Computed values

formula & symmetry & system & theory & remark & result & experiment \\
\hline
cubic Ru$_7$Zr$_4$Ge$_6$ & No. 229 & - & DFT-r2SCAN & - & electronic density of states at the Fermi level N(E$_F$) 0.24 per eV per atom & - \\
monoclinic GaCoLa & No. 14 & - & DFT-r2SCAN & - & ε″ (interband, 0.5 eV) 54; ε″ (interband, 0.75 eV) 32; ε″ (interband, 1 eV) 25; ε″ (interband, 1.25 eV) 21; ε″ (interband, 1.5 eV) 22; ε″ (interband, 2 eV) 22 & - \\
Mo2SSe2Te & P-6m2 & neutral Mo vacancy (next to 3 Se and 3 Te), 36-atom cell, from the pure elements & MACE-MPA-0 (machine-learned potential) & doubtful: it includes the strain energy of another functional's geometry & E$_f$ 2.69 eV & - \\
monoclinic TaFeTe$_4$ & No. 12 & - & r2SCAN+rVV10 & - & maximum spin moment within an atomic sphere 1.83 μB & - \\
monoclinic LuBr$_2$Cl & No. 12 & - & DFT-HSE06 & - & calculated 1L band gap 5.66 eV & - \\
monolayer antimonene stacked on monolayer In2Se3-up & - & - & HSE06 with r2SCAN's spin-orbit shift & unreliable, as it has next to no gap & calculated E$_g$(In$_2$Se$_3$-up) 1.50 eV; calculated E$_g$(antimonene) 1.47 eV & - \\
Cm2H4Se & R-3m & - & DFT-r2SCAN & - & Cm–H nearest-neighbor distance 2.24 Å; Cm–Se nearest-neighbor distance 3.00 Å & - \\
trigonal IrLaPoO$_6$ & No. 149 & - & DFT-r2SCAN & - & minimum optical phonon frequency ω$_{min}$ at the Γ point (imaginary modes negative) 80.33 cm⁻¹ & - \\
tetragonal HoFe2Ge2 & I4/mmm & - & DFT-r2SCAN & 4f moments left out & magnetic moment per atom 1.05 μB per atom & saturation moment per atom 1.94 μB (along c, 2 K, SQUID magnetisation at 55 kOe) \\
monoclinic GaZn$_3$Mn & No. 15 & - & DFT-r2SCAN & - & minimum Zn–Zn interatomic distance 2.60 Å; shortest Mn–Ga bond length 2.61 Å & - \\
monoclinic Cu$_2$GeS$_2$Te & No. 8 & - & DFT-PBEsol & - & mean atomic volume 20.4 Å³/atom & - \\
TiV15O24 & P1 & - & r2SCAN+U & - & energy above the ground-state hull 6 meV atom⁻¹; mass density 4.88 g/cc & - \\
orthorhombic HfO$_2$ & No. 29 & hafnium–oxygen divacancy & DFT-HSE06 & v_Hf–v_O(-4) may not be converged; v_Hf–v_O(-6) may not be converged & ε(6-/4-) − E$_v$ 5.77 eV; E$_c$ − ε(6-/4-) 0.32 eV & - \\
Sr5BiNi2O10 & I4/mmm & (001) surface, ending in O over O and 2 Sr and, on the other side, ending in SrBiO2 over O & DFT-r2SCAN & - & mean direction-averaged surface stress (tensile positive) 2.3 N/m & - \\
InAl3BSb5 & R3m & - & mTASK & - & DOS within ~0.2 eV of E$_F$ 0.025 states/eV per atom & - \\
Rh2PtInB & P4/mmm & - & DFT-r2SCAN & - & electronic density of states at the Fermi level N(E$_F$) 0.11 per eV per atom & - \\
trigonal Tl$_6$Si$_2$O$_7$ & No. 147 & - & DFT-r2SCAN & - & heat of formation -1.71 eV/atom & - \\
Fe3AlSi2 & P4/mmm & - & DFT-r2SCAN & - & shear elastic modulus 154 GPa; E-modulus 383 GPa; Poisson's ratio σ 0.24; mass density 6.58 g/cc; bulk modulus (K) 247 GPa; universal anisotropy 0.01 & - \\
MgHfN2 & I41/amd & - & DFT-r2SCAN & - & mean atomic volume 11.2 Å³/atom & - \\
rhombohedral CdMgSeS & No. 160 & free holes & r2SCAN+SOC & - & thermoelectric power at room temperature and a carrier density of 1e+18 cm⁻³ 482 μV K⁻¹; thermoelectric power at room temperature and a carrier density of 1e+19 cm⁻³ 289 μV K⁻¹; thermoelectric power at room temperature and a carrier density of 1e+20 cm⁻³ 124 μV K⁻¹; thermoelectric power at room temperature and a carrier density of 1e+21 cm⁻³ 50 μV K⁻¹ & - \\
monoclinic TiGeTe$_6$ & No. 12 & - & r2SCAN+SOC & The undoped crystal's own electrons and holes change the coefficient by 10 μV/K or more up to 10¹⁹ per cm³ at 600 K and up to 10²⁰ at 900 K, and the second set's often at heavier doping and lower temperature too. Those values, of which some even have their sign reversed, hang on the gap, and on giving electrons and holes the same relaxation time. r2SCAN usually makes a gap too narrow. HSE06 gives these bands a gap of 0.48 eV & undoped Seebeck coefficient along the best-conducting direction at room temperature 42 μV K⁻¹; undoped Seebeck coefficient along the best-conducting direction at 600 K 29 μV K⁻¹; undoped Seebeck coefficient along the best-conducting direction at 900 K -30 μV K⁻¹; S (undoped, second-best conducting axis, 300 K) -211 μV K⁻¹; S (undoped, second-best conducting axis, 600 K) -88 μV K⁻¹; S (undoped, second-best conducting axis, 900 K) 29 μV K⁻¹ & - \\
triclinic Np$_2$O$_3$Cl$_4$ & No. 2 & - & r2SCAN+rVV10 shifted to the HSE06 gap & - & n at 589 nm along the indicatrix axis 17° from the crystallographic c axis 2.34; real part of the refractive index at 589 nm with the electric field 29° off the a axis 2.37; refractive index at 589 nm in a direction 23° from the b axis 2.44 & - \\
orthorhombic CuSr$_2$Li$_7$N$_4$ & No. 44 & - & DFT-r2SCAN & - & electron effective mass m$_n$* (density of states) 0.86 m0; electron effective density of states (Nc) at room temperature 2e+19 cm^-3; energy offset of the second conduction band from the first 0.33 eV; hole effective mass 1.6 m0; hole density-of-states effective mass 3.1 m0; effective density of states for holes at room temperature 1.4e+20 cm^-3 & - \\
tetragonal VTaO$_5$ & No. 85 & - & DFT-r2SCAN & - & highest polar LO phonon frequency 1028 cm⁻¹ & - \\
6H-ZnS & - & S-site P, Wyckoff position 2b at (1/3, 2/3, 0.29) & DFT-HSE06 & further charges may be stable & PL band width W(300 K) for electron capture by the 0 state 0.39 eV & - \\
monoclinic GeBr$_2$ & No. 14 & - & r2SCAN+rVV10 & - & C11 19.4 GPa; C12 8.9 GPa; C13 8.4 GPa; C22 25.0 GPa; C23 7.1 GPa; C33 33.6 GPa & - \\
monoclinic Cr$_3$TiC$_2$N$_2$ & No. 12 & same cell size and shape as HfCr$_3$C$_2$N$_2$ & r2SCAN+rVV10 & - & DOS within ~0.2 eV of E$_F$ 0.453 states/eV per atom & - \\
monoclinic Ag$_6$W$_3$O$_{20}$Te$_4$ & No. 15 & Ag-site vacancy, 8f site at (0.18, 0.18, 0.98), in equilibrium with the host's decomposition products & r2SCAN with HSE06 band edges & further charges may be stable & energy of formation for net charge 0 with the electron chemical potential at the VBM 0.79 eV; energy of formation for net charge -1 with the electron chemical potential at the VBM 1.68 eV & - \\
tetragonal Pt$_2$LaMg$_2$ & No. 139 & - & DFT-r2SCAN & - & DOS within ~0.4 eV of E$_F$ 0.444 states/eV per atom & - \\
cubic In$_4$GeSe$_4$ & No. 205 & Ga interstitial defect & a hydrogen-like model (on r2SCAN's band mass) & a hydrogen-like estimate & donor level below the CBM 0.01 eV & - \\
triclinic NbOIBr & No. 1 & - & r2SCAN+D3(BJ) & - & mean separation ⟨d⟩ between iodine and its 2 closest neighbors 2.830 Å & - \\
Ce2Ir3Be & R-3m & - & DFT-r2SCAN & - & electronic density of states at the Fermi level N(E$_F$) 0.84 per eV per atom & - \\